crystal & symmetry & case & method & remark & result \\
\hline
Nb1 Ru1 Ta6 & I4/mmm & - & r²SCAN & - & mean atomic volume 17.3 Å³/atom \\
Au1 Ba4 Bi2 Cu1 & P4/mmm & - & HSE & - & CBM effective mass 0.15 m_e \\
Ti2NbMo3 & C2 & - & r²SCAN & - & a-axis lattice constant 4.383 angstrom; unit cell dimension b 13.82 angstrom; c-axis lattice parameter 3.206 angstrom \\
Ca3 O9 Si2 Zr1 & P2$_{1}$/c & - & a hybrid's calculation of manganese's light (HSE06 ΔSCF on r²SCAN+U's structure, scaled to measurement) & - & Mn²⁺ photoluminescence (PL) energy 2.168 eV \\
Bi2 Fe1 O6 & P321 & - & r²SCAN+U & - & largest local moment 3.96 Bohr magnetons; magnetization 0.45 T; unsigned degree of spin polarisation at E$_{F}$ 11 %; min(E$_{non}$-FM) − E$_{FM}$ 6 meV per magnetic atom \\
As1 Cu1 Se2 & Cm & - & r²SCAN+rVV10 & - & product of resistivity and electron mean free path along the least favourable axis 653 ×10⁻¹⁶ Ω m² \\
Mo1 Si2 Zr3 & Cmmm & - & GGA-PBEsol & - & Debye temperature (elastic) 383.8 K \\
I2 S2 Sn3 & C2/m & - & r²SCAN+rVV10 shifted to the HSE06 gap & - & refractive index at 589 nm at 7° to the c axis 3.50; refractive index for 589 nm light polarised parallel to the b-axis 3.80; principal refractive index at 589 nm (axis close to the bc-plane normal) 3.95 \\
amorphous Nb78Ga15Si7 oxide & - & - & r²SCAN+rVV10 & a learned potential made the glass; this method failed its lab check; its conductivities tend to be low & κ$_{AF}$(600 K) 0.870 W m⁻¹ K⁻¹ \\
ordered Ag$_{2}$In$_{2.5}$Ga$_{0.5}$ & C2/m & - & r²SCAN & - & product of resistivity and electron mean free path along the least favourable axis 13.9 ×10⁻¹⁶ Ω m² \\
Al2 W1 Zn1 & I4/mmm & - & r²SCAN & - & DOS at E$_{F}$ with SOC 0.06 per eV per atom; cohesive energy including spin-orbit coupling 4.20 eV atom⁻¹ \\
chalcopyrite MgGeP$_{2}$(100) on tetragonal ZnSiAs$_{2}$(100), fit 3 & - & - & r²SCAN+rVV10 & - & shortest cross-interface distance d$_{min}$ 2.31 angstrom \\
lapieite (CuNiSbS$_{3}$) & - & antisite nickel on the antimony sublattice (Ni$_{Sb}$) & DD-RSH-CAM & further charges may be stable & (0/−) thermodynamic transition level above the valence band edge 0.46 eV; (0/−) thermodynamic transition level below the conduction band edge 1.31 eV \\
Mn1 Na2 O8 S2 & C2/c & (11-1)-oriented surface, Na termination above O, O and SO$_{2}$ & r²SCAN+U & - & outward displacement of the outermost Na atoms relative to the slab centre -0.89 angstrom \\
Co3 Cu1 Nb2 & R-3m & - & MVS & - & calculated band gap E$_{g}$ 0.00 eV \\
Sb3 Si1 Ti5 & P6$_{3}$/mcm & - & r²SCAN & - & free-carrier plasma energy without interband screening 2.17 eV; lowest unscreened intraband plasma energy over electric-field directions 1.92 eV; energy of the lowest-lying plasmon 18.04 eV; total solar absorptance of an opaque surface 45 %; fraction of daylight transmitted by a 10-nm-thick film 28 %; hyperbolic bandwidth 0.00 eV \\